First-principles data

Q: What does DFT-PBE give for WCl4 (C2/m)?
A: The W spin moment is 0.00 Bohr magnetons.

Task: estimate the DFT-PBEsol result for BaPd$_{2}$P$_{2}$ (I4/mmm).
Answer: wavenumber of the lowest-lying optical phonon at the Brillouin zone centre (negative if imaginary) 69.52 1/cm, phonon-limited basal-plane resistivity at 300 K 57.75 μΩ cm, phonon-limited resistivity along the c axis at 300 K 108.3 μΩ cm, e-ph coupling constant 1.283 and 300 K electron mean free path 2.174 nm

Task: estimate the PET-OMAD-S (machine-learned potential) result for Ti$_{4}$SiN$_{2}$ (Cmcm).
Answer: K$_{0}$ 190 GPa

Task: estimate the r2SCAN+D3(BJ) result for C$_{6}$H$_{4}$ClAs$_{3}$ (P-1).
Answer: formation energy 0.3 eV atom⁻¹

Q: What does r2SCAN+U give for Ce$_{7}$IrBr$_{12}$ (R-3)?
A: The net magnetization is 0.2 μB/atom.

Task: estimate the r2SCAN+rVV10 result for GaBi$_{2}$ (P6/mmm).
Answer: closest Bi–Bi contact distance 3.20 Å and closest Ga–Ga contact distance 3.26 Å

Task: estimate the CAM-B3LYP result for PbCu$_{2}$O$_{2}$ (C2/c) (based on the r2SCAN crystal structure).
Answer: computed smallest direct band-gap energy E$_{g}$,dir 4.69 eV
Measurements on it find a band gap of 1.7 eV (powder, optical measurement).

Task: estimate the DFT-r2SCAN result for CuAg$_{3}$Bi$_{2}$O$_{6}$ (Pc) (remark: doubtful).
Answer: harmonic mean of the directional hole effective masses 1.988 m_0

Task: estimate the WC result for Hf$_{2}$N$_{2}$S (I4/mmm).
Answer: formation energy -1.8 eV atom⁻¹

Q: What does r2SCAN+rVV10 give for a-Hf$_{28.1}$Ba$_{7.9}$O$_{64}$ (remark: a learned potential made the glass)?
A: The ε$_{∞}$ is 3.98 and the ε$_{s}$ is 17.2.

Q: What does r2SCAN+rVV10 give for Dy$_{3}$BiO$_{3}$ (C2/m)?
A: The energy separation to the next conduction band at the CBM is 0.51 eV, the minimum splitting between the top two valence bands near the VBM is 0.07 eV, the smallest principal effective mass of holes is 0.10 m_0, the hole effective mass in the heaviest direction is 7.38 m_0, the abs(E$_{v}$↑ − E$_{v}$↓) is 0.00 eV and the splitting between the top two valence bands at the VBM is 0.25 eV.

Task: estimate the DFT-r2SCAN result for Li2ScNpSe4 (P2/m).
Answer: nearest-neighbour Sc–Se distance 2.74 Å, nearest-neighbour Li–Se distance 2.76 Å and nearest-neighbour Np–Se distance 2.90 Å

Task: estimate the DFT-r2SCAN result for Y$_{6}$AgGa$_{2}$ (Immm).
Answer: Re(ε) at 633 nm -0.92 and Im(ε) at 633 nm 15

Task: estimate the HISS result for CdNS$_{3}$ (R-3).
Answer: density of states N(E) averaged over approximately E$_{F}$ ± 0.4 eV 0.128 states/eV per atom

Task: estimate the DFT-r2SCAN result for LaCo$_{4}$Sn$_{12}$ (Im-3).
Answer: DOS at E$_{F}$ 0.49 per eV per atom

Task: estimate the DFT-HSE06 result for La$_{2}$NiPdP$_{2}$ (P-6m2).
Answer: computed band gap E$_{g}$ 0.0 eV